Calculated properties

HSE06 run on YScO2Se in P21/m, O on Se's site finished: transition level above valence band (0/-1) = 2.96 eV, transition level below conduction band (0/-1) = 0.29 eV
r2SCAN run on Au4InTi3 in P4/mmm finished: calculated band gap = 0.00 eV
r2SCAN run on Ni2SnTb2 in Immm finished: colour CIELAB (L*) = 78, colour CIELAB (a*) = 0.00, colour CIELAB (b*) = 4, colour CIELAB (C*) = 4
r2SCAN run on MgPd2Ta in P4/mmm finished: permittivity at 633 nm (ε1) = -7.8, permittivity at 633 nm (ε2) = 17
r²SCAN+rVV10 run on C11H12FIN4O3 in P1 finished: elastic constant (C24) = -2.5 GPa, elastic constant (C25) = -1.8 GPa, elastic constant (C26) = 2.1 GPa, elastic constant (C34) = -1.0 GPa, elastic constant (C35) = 11.9 GPa, elastic constant (C36) = 2.5 GPa
r2SCAN run on ordered Mg0.5Hg0.25Zn0.25Se in I-42m finished: lattice thermal conductivity along a at 300 K by the Boltzmann equation in r2SCAN = 2.73 W/(m K), lattice thermal conductivity along b at 300 K by the Boltzmann equation in r2SCAN = 2.73 W/(m K), lattice thermal conductivity along c at 300 K by the Boltzmann equation in r2SCAN = 2.22 W/(m K), free path beyond which half of the heat is carried at 300 K by the Boltzmann equation in r2SCAN = 51.2 nm, mean lattice thermal conductivity with one isotope of each element at 300 K by the Boltzmann equation in r2SCAN = 2.62 W/(m K), share of the heat-carrying phonons' scattering that is by four-phonon collisions at 300 K by the Boltzmann equation in r2SCAN = 23.8 %
r²SCAN+rVV10 run on Te3Ti in P2_1/m finished: barrier to sliding = 2.28 meV/Å², barrier to sliding, at the harder gap if there are two = 2.28 meV/Å²
HSEsol run on ordered Ge0.5Si4.5C in Pmm2, +1.6% uniaxial strain along [100] finished: calculated band gap = 0.00 eV
r2SCAN run on Zn4Ga3Al in C2/m finished: states at the Fermi level = 0.28 per eV per atom
r2SCAN run on ZnSeO4 in Pmn21 finished: calculated band gap = 3.22 eV
r2SCAN run on InNbO6Sr2 in P2_1/c, at 600 K finished: cubic forces at classical thermal displacements percent of harmonic = 22, four phonon percent of heat carrying phonons scattering = 17, tunnelling percent of conductivity = 34
PBEsol+D3 run on ordered Ca3Sn0.5Si0.5O in P4/mmm, -1.2% biaxial strain in the (110) plane finished: volume = 20.2 Å³/atom
r2SCAN run on F6GeLi2 in P321, at 300 K finished: cubic forces at classical thermal displacements percent of harmonic = 17, four phonon percent of heat carrying phonons scattering = 12, tunnelling percent of conductivity = 28
r2SCAN run on Al3C4Si2Ti3 in P-3m1, neutral Al_Ti defect (6-fold site), 48-atom cell (remark: doubtful: the cells may differ in a second way, such as a distortion that only some of them made, so their differences needn't come from the stated change) finished: largest shift of a host atom = 0.222 Å
r²SCAN+rVV10 run on C8H4N4S2 in P2_1/c finished: energy above hull = 298 meV/atom, cohesive energy = 5.19 eV/atom, density = 1.76 g/cm³
r²SCAN+rVV10 run on Ta3Te8W in P-6m2, at 2 GPa finished: calculated band gap = 0.00 eV
r²SCAN+rVV10 run on Br8Y5 in C2/m finished: plasma frequency = 1.30 eV, rms Fermi velocity = 2.91 ×10⁵ m/s, resistivity times mean free path = 93.0 ×10⁻¹⁶ Ω m², lowest plasma frequency = 0.32 eV, highest plasma frequency = 2.17 eV, resistivity times mean free path along best axis = 36.2 ×10⁻¹⁶ Ω m²
SG4 run on CGePb2 in P-4m2 finished: density of states within about 0.2 eV of the Fermi level = 0.239 states/eV per atom
r2SCAN run on CFe2Ge2Sr2 in C2/m finished: shear modulus = 31.3 GPa, Young's modulus = 77.1 GPa, Poisson ratio = 0.23, density = 5.34 g/cm³, hydrostatic bulk modulus = 41.7 GPa, universal anisotropy index = 3.5
r²SCAN + SOC run on Ba2SrSc2O6 in I4/mmm finished: r2SCAN gap with the coupling = 3.03 eV
r2SCAN run on Ag2AuCuLi8Sb4 (112) surface in I-42m (remark: may be polar) finished: surface energy = 0.51 J/m2
r2SCAN run on Mo3Ta2V2 in C2/m finished: unscreened plasma energy of free electrons = 5.82 eV, least unscreened plasma energy over polarisations = 5.36 eV, lowest plasmon = 11.18 eV, plasmonic quality −ε1/ε2 at 633 nm = 0.08, sunlight absorbed by an opaque piece = 34 %, daylight through a 10 nm film = 16 %
r²SCAN+D3 run on Bi2CdS4 in C2/m finished: lattice constant a = 13.025 Å, lattice constant b = 3.972 Å, lattice constant c = 14.686 Å, cell angle β = 116.27 degrees; vs experiment: a = 13.12, b = 3.986, c = 14.623 Å (single crystal, 296.2 K, single-crystal X-ray diffraction, on the paper's own axes)
r²SCAN+rVV10 run on SnMoSe4 in Cm, at 8 GPa finished: reflectance at 589 nm = 50.99 %, refractive index at 589 nm = 3.072, extinction coefficient at 589 nm = 2.914, refractive index at 193 nm = 1.808, extinction coefficient at 193 nm = 2.559